Formula & Space group & System & Method & Remark & Highest zone-center phonon frequency [cm⁻¹] & experimental value \\
\hline
BaTb2PdO5 & P4/mbm & - & r2SCAN meta-GGA & without LO-TO splitting & 712 & - \\
PbBrI & R$\bar{3}$m, no. 166 & (0001) biaxial strain, ε$_{∥}$ = +2%, ε$_{⊥}$ = 0 & rVV10 & without LO-TO splitting & 123 & - \\
cubic BaTiO3 & Pm-3m & - & HSE06 hybrid DFT & without LO-TO splitting & 478 & BaTiO3 (P4mm): highest zone-centre phonon 515 cm⁻¹ (single crystal, Raman) \\
Ta$_{6}$W$_{5}$Mo & Immm, no. 71 & - & PET-OMAD-S (machine-learned potential) & without LO-TO splitting & 217 & - \\
Zn$_{3}$FeCr$_{8}$S$_{16}$ & R3m, no. 160 & - & r2SCAN meta-GGA & without LO-TO splitting & 399 & - \\
Sr3Tl & P4/mmm & - & PET-OMat-S (machine-learned potential) & without LO-TO splitting & 95 & - \\
Ag2TiSe3 & Imm2 & - & r2SCAN meta-GGA & without LO-TO splitting & 340 & - \\
AlGa$_{2}$Ge & P4/mmm, no. 123 & - & r2SCAN meta-GGA & without LO-TO splitting & 212 & - \\